Experimental results

- Yb2O3 (D5_3 (bixbyite type), Ia-3, 80 atoms per cell, diffraction): unit-cell volume (lab-measured) 1128 Å³
- LiCoO2 (R-3m, hexagonal axes, Z = 3, diffraction): unit-cell volume (lab-measured) 96.77 Å³
- Zn3In2S6 (P3m1, Z = 1, X-ray diffraction): unit-cell volume (lab-measured) 245.1 Å³
- Cd4Be3Si3SeO12 (P-43n, Z = 2, powder diffraction): unit-cell volume (lab-measured) 612 Å³
- H8C5S2 (P21/c, Z = 4, 173 K, diffraction): unit-cell volume (lab-measured) 611.8 Å³
- Li3AlSiO5 (Pna21, Z = 4, 296 K, diffraction): unit-cell volume (lab-measured) 396.4 Å³
- Ho2Ge2O7 (tetragonal, P41212, Z = 4, powder XRD): unit-cell volume (lab-measured) 572.8 Å³
- Sr2SnSe5 (P21212, 64 atoms per cell, 293 K, diffraction): unit-cell volume (lab-measured) 1713 Å³
- CaB2F8 (Pbca, 88 atoms per cell, diffraction): unit-cell volume (lab-measured) 1106 Å³
- BaFe4As12 (filled skutterudite, Im-3, Z = 2): unit-cell volume (lab-measured) 592.2 Å³
- Pr (P63/mmc, 4 atoms per cell, 293 K): unit-cell volume (lab-measured) 138.1 Å³
- K2H3CO4F (P21/m, Z = 2, 173 K, diffraction): unit-cell volume (lab-measured) 279.3 Å³
- Na2Yb2B2TeO10 (P21/c, Z = 2, 293 K, diffraction): unit-cell volume (lab-measured) 398.6 Å³
- URu2Si2 (body-centred tetragonal, I4/mmm, 10 atoms per cell, 4.2 K, quoted earlier experiment): unit-cell volume (lab-measured) 163 Å³
- TePH9C3OF4 (P212121, Z = 4, 100 K, diffraction): unit-cell volume (lab-measured) 872.6 Å³
- Gd5Rh3 (Mn5Si3 type, P63/mcm, 16 atoms per cell, high-temperature form): unit-cell volume (lab-measured) 379.9 Å³